Computed values

Compound & Space group & System & Method & Remark & Volume per atom [Å^3/atom] & experimental value \\
\hline
Y4Ti4Sn3Ge & I4mm & - & HSE03 & doubtful & 23.3 & - \\
ZrH2Po & R3m & - & r2SCAN & - & 15.1 & - \\
hafnium diarsenide & P4/nmm & - & r2SCAN & - & 18.9 & - \\
Fe4Ni15Cu & P4/mmm & - & r2SCAN & - & 10.8 & - \\
Li4TcH6 & C2/c & - & r2SCAN & - & 8.8 & - \\
yttrium platinum borocarbide & I4/mmm & +1% axial strain in the [001] direction & r2SCAN & - & 12.9 & - \\
CaBiVO5 & Pbca & - & r2SCAN & - & 14.8 & volume = 14.78 Å³/atom (diffraction) \\
Mg3ZrO5 & C2/m & - & r2SCAN & - & 9.8 & - \\
NaAlSiO4 & I-4 & - & r2SCAN & - & 13.3 & NaAlSiO4 (P32): volume = 13.44 Å³/atom (300 K, diffraction) \\
In3Ga & P4/mmm & - & r2SCAN & - & 24.2 & - \\
NaCuHgSnSe4 & I-4 & - & HSE06 & - & 27.7 & - \\
ditungsten boride & I4/mcm & +4.5% axial strain in the [100] direction & SCAN+rVV10 & - & 12.3 & unstrained W2B (I4/mcm): volume = 12.26 Å³/atom (diffraction) \\
SrCaCu(PO4)2 & P-1 & - & r2SCAN & - & 12.5 & - \\
AlVTe2O8 & P21/c & - & r2SCAN+rVV10 & - & 12.7 & volume = 13.05 Å³/atom (298 K, diffraction) \\
SnSi4Ge2C & Cm & - & PET-OMAD-S (machine-learned potential) & - & 19.0 & - \\
Rb7N12Se & R-3 & - & r2SCAN & - & 21.8 & - \\